DFT results

AuSbF6 (space group P-1) was studied in r²SCAN shifted to the HSE06 gap, where its onset of direct absorption at 1 per μm equals 3.22 eV, its calculated onset above band gap equals 0.25 eV, its onset of direct absorption at 10 per μm equals 7.45 eV, its direct absorption at 589 nm equals 0.00 per μm and its efficiency of an ideal solar cell 0.5 μm thick by direct absorption equals 2.5 %.

Tl3Cu2Br2Cl5 (space group I4/mmm) was studied in HSE06, where its sizes of the largest moments within atomic spheres (Cu) equals 0.64 μB and its sizes of the largest moments within atomic spheres (Br) equals 0.11 μB.

Within r²SCAN, TaW3 (space group Immm) is found to have a lattice constant a of 3.194 Å, a lattice constant b of 4.517 Å, a lattice constant c of 9.051 Å, a density of 18.63 g/cm³ and a mean distance to the nearest neighbour of 2.750 Å.

Within r²SCAN, YZr4Rh5 (space group P4/mmm) is found to have a field gradient Vzz (Y) of -7.93 ×10²¹ V/m² and a field gradient's asymmetry (Y) of 0.00.

Within r²SCAN, Tl (space group Fm-3m) is found to have a volume of 29.8 Å³/atom. Experiment gives Tl (P63/mmc) a volume of 28.57 Å³/atom (297 K, diffraction).

Within r²SCAN+U, MnGaRuO6 (space group P42nm) is found to have a shear modulus of 101 GPa, a Young's modulus of 264 GPa, a Poisson ratio of 0.31, a density of 5.96 g/cm³, a hydrostatic bulk modulus of 229 GPa and a universal anisotropy index of 3.2.

Within r²SCAN, triclinic Ca2P2O7·2H2O is found to have an electron Frohlich coupling of 2.75, an electron polaron binding of 184 meV, an electron polaron mass of 0.95 m_e, a hole Frohlich coupling of 11.1 and a mean longitudinal polar phonon of 64 meV.

Within r²SCAN+rVV10 with HSE06 band edges, a vacant Se site in Bi2Se2S (space group Pnma) (site 4c at 0.22 0.25 0.3) (remark: further charges may be stable) is found to have a transition level above valence band (+2/0) of 1.28 eV and a transition level below conduction band (+2/0) of 0.25 eV.